Computed values

At the r2SCAN level, ScIn5O4 (space group R-3m) shows a cell volume per atom of 17.6 Å³ per atom.
At the PBEsol level, CN (space group Pnnm) (-4.5% biaxial strain in the (010) plane) shows a cell volume per atom of 5.8 Å³ per atom.
According to HSE12s, Hg₄S₃Te (space group Amm2) has a cell volume per atom of 28.1 Å³ per atom.
According to r2SCAN+U, Cs2TlVOF5 (space group I4mm) has a cell volume per atom of 19.3 Å³ per atom.
At the r2SCAN+rVV10 level, Sn₂OS₃ (space group I4₁/acd) shows a cell volume per atom of 26.8 Å³ per atom.
According to r2SCAN, Sr₂Pd₂GeSi (space group P4mm) has a cell volume per atom of 23.3 Å³ per atom.
At the r2SCAN+D3(BJ)-ATM level, laitakarite (Bi₄Se₃) (space group R-3m) (-3% uniaxial strain along [1-100]) shows a cell volume per atom of 30.7 Å³ per atom. In experiments on unstrained Bi4Se3 (R-3m), the volume is 30.08 Å³/atom (diffraction).
According to r2SCAN, Sc₄GaN₃ (space group P6₃/mmc) has a cell volume per atom of 13.5 Å³ per atom.
At the r2SCAN+rVV10 level, C₁₀H₈ClMnN₃O₂ (space group P-1) shows a cell volume per atom of 10.7 Å³ per atom.
At the HSE06 level, Ca3Y3As2PS3 (space group Cm) shows a cell volume per atom of 23.9 Å³ per atom.
According to r2SCAN, ThCoBN (space group P4/nmm) has a cell volume per atom of 12.4 Å³ per atom.
According to r2SCAN, ScPtB₄ (space group Pbam) has a cell volume per atom of 9.9 Å³ per atom.
According to r2SCAN+rVV10, Al₄SbAs₃ (space group P-43m) has a cell volume per atom of 24.3 Å³ per atom.
At the r2SCAN level, V₂Al₃ (space group P4/m) shows a cell volume per atom of 14.2 Å³ per atom.
According to r2SCAN, a statistically disordered mixed crystal of Ti₀.₅Ta₁.₅AlC (space group P6₃/mmc) has a cell volume per atom of 14.1 Å³ per atom.
At the r2SCAN level, CsRbCdPb (space group P21/m) shows a cell volume per atom of 45.5 Å³ per atom.